Calculated properties

ZrSe2 [P-6m2], sheet, 2 layers; HSE03; surface ionisation energy 5.95 eV; vs measured: ZrSe2 (P-3m1): surface ionisation energy = 6.12 eV (single crystal, (001) face, photoemission)
tetragonal Sc2HfAs3 [I4/mmm]; r2SCAN; C11 194 GPa; C12 88.6 GPa; C13 35.3 GPa; C33 247 GPa; C44 54.5 GPa; C66 104 GPa
cubic Ti6SnBi [Pm-3]; r2SCAN; Ti 3d projected DOS at the Fermi level (states/eV per Ti atom) 1.13; Sn 5s projected DOS at the Fermi level (states/eV per Sn atom) 0.013; Sn 5p projected DOS at the Fermi level (states/eV per Sn atom) 0.17; Bi 6s projected DOS at the Fermi level (states/eV per Bi atom) 0.019; Bi 6p projected DOS at the Fermi level (states/eV per Bi atom) 0.13
MoBO3 [R-3c], temperature: 300, mass of: Mo, mass: 69.7; Boltzmann equation in r2SCAN, with Mo's mass set to 69.7 (remark: without scattering by spins); b-axis lattice thermal conductivity at 300 K (BTE, r2SCAN) with the atomic mass of one element changed 36.65 W/m-K; κL along c at 300 K (r2SCAN BTE, mass of one atomic species changed) 32.99 W/m-K
a-(SiO2)0.79(TiO2)0.16(MgO)0.05; r2SCAN+rVV10 (remark: a learned potential made the glass; this method failed its lab check; its conductivities tend to be low); Allen-Feldman thermal conductivity at 600 K 1.04 W/m-K
rhombohedral NaCd2PuO6 [R3]; r2SCAN+U; saturation magnetization 0.085 T
orthorhombic AgGa3Al [Pmma]; r2SCAN; ε2 at 0.5 eV excluding the intraband (Drude) term 178; ε2 at 0.75 eV excluding the intraband (Drude) term 102; ε2 at 1 eV excluding the intraband (Drude) term 78; ε2 at 1.25 eV excluding the intraband (Drude) term 58; ε2 at 1.5 eV excluding the intraband (Drude) term 47; ε2 at 2 eV excluding the intraband (Drude) term 29
triclinic C13H19F2NO5 [P-1]; r2SCAN+rVV10; mean C Bader volume 7.8 Å3; mean H Bader volume 6.1 Å3; mean O Bader volume 16.6 Å3; mean N Bader volume 14.6 Å3; mean F Bader volume 14.7 Å3
Ba2YAmO6 [Fm-3m]; r2SCAN shifted to the HSE06 gap; direct absorption edge (α = 10 μm⁻¹) 4.34 eV; α at 589 nm (direct transitions only) 0.00 per μm; theoretical maximum power conversion efficiency of a 0.5 μm thick solar cell from direct absorption 1.0 %
triclinic C5H7N3OS2 [P-1]; r2SCAN+rVV10; N 2p orbital occupancy per atom 3.4; nitrogen 2p band centre (filled states only, valence band top at zero) -5.14 eV; S 3p orbital occupancy per atom 3.8; sulfur 3p band centre (filled states only, valence band top at zero) -3.74 eV
Co3NiPt4 [I4/mmm]; r2SCAN; volume-normalised absorption cross-section of a small spherical particle in water over 400–700 nm 12 μm²/μm³; volume-normalised absorption cross-section of a small spherical particle in water over 700–1350 nm 4.1 μm²/μm³
monoclinic Rb3NaPu2Se6 [C2/m]; r2SCAN+rVV10; Rb 4p orbital occupancy per atom 6.0; rubidium 4p band centre (filled states only, valence band top at zero) -10.50 eV; Pu 6d orbital occupancy per atom 2.4; Pu 5f orbital occupancy per atom 5.1; plutonium 5f band centre (filled states only, valence band top at zero) -1.21 eV; Se 4p orbital occupancy per atom 4.7
tetragonal Zr3Ti2Cu [P4/mmm]; r2SCAN; density of states within about 0.4 eV of the Fermi energy 1.109 states/eV per atom; largest normal-mode wavenumber at the simulation cell's Brillouin-zone center 227.6 cm-1
monoclinic Mo3Al4Si2 [C2]; r2SCAN; Mo 4d projected DOS at the Fermi level (states/eV per Mo atom) 1.14; Al 3p projected DOS at the Fermi level (states/eV per Al atom) 0.13; Si 3p projected DOS at the Fermi level (states/eV per Si atom) 0.13
hexagonal Zr3Co2CuAl3 [P-62m]; r2SCAN; principal component of the electric field gradient at the zirconium site 6.16 ×10²¹ V/m²; zirconium electric field gradient (EFG) asymmetry parameter 0.32; Zr NQCC (absolute value) 26.2 MHz; highest-frequency Zr NQR line 7.71 MHz; principal component of the electric field gradient at the cobalt site 8.48 ×10²¹ V/m²; cobalt electric field gradient (EFG) asymmetry parameter 0.00
orthorhombic BaHfF6 [Cmme], neutral vacant hafnium site, Hf-rich; r2SCAN; ΔM_tot 0.0 Bohr magnetons
hexagonal La5Pb3C [P6_3/mcm]; r2SCAN (remark: the magnetic order is undecided); net magnetic moment μ 0.13 μB/atom
Pd2ZnAl8 [C2/m]; r2SCAN; mean Pd Bader volume 29.3 Å3; mean Zn Bader volume 19.4 Å3; mean Al Bader volume 11.6 Å3
hexagonal Pt2B(10-10) surface [P6_3/mmc]; RPBE; E_ads(H) from RPBE -0.33 eV; E_ads(S) from RPBE -0.831 eV; hydrogen adsorption energy minus sulfur adsorption energy calculated with the RPBE functional 0.50 eV
Pd3S4 [Fd-3m]; r2SCAN, from the Fermi surface; mean plasma energy ħω_p 1.89 eV
Er(SeO3)F [P21/c]; r2SCAN; C11 230 GPa; C12 36.7 GPa; C13 32.9 GPa; C22 128 GPa; C23 35.6 GPa; C33 143 GPa
monoclinic Na3Al(HPO4)(PO4)(OH) [C2/m], electrons in the conduction band; HSE06 + SOC; S (600 K, doping 1e+18 cm⁻³) -500 μV K⁻¹; S (600 K, doping 1e+19 cm⁻³) -304 μV K⁻¹; S (600 K, doping 1e+20 cm⁻³) -128 μV K⁻¹
triclinic Cu3TaNbO8 [P1]; r2SCAN shifted to the HSE06 gap; refractive index extrapolated to infinite wavelength 2.14; electronic contribution to the dielectric constant 4.58; refractive index at 589 nm 2.21; zero-frequency electronic birefringence Δn(0) 0.203; birefringence at a wavelength of 589 nm 0.234; νd 21
rhombohedral Ce3AmZr4O14 [R-3m]; r2SCAN+U (remark: One compound that might be among its lowest competing phases, Ce5Am11O24 (structure by analogy, space group P1, with 40 atoms in its primitive cell), went uncalculated, so the energy above the hull may be too low); formation energy relative to the convex hull 0.0 meV per atom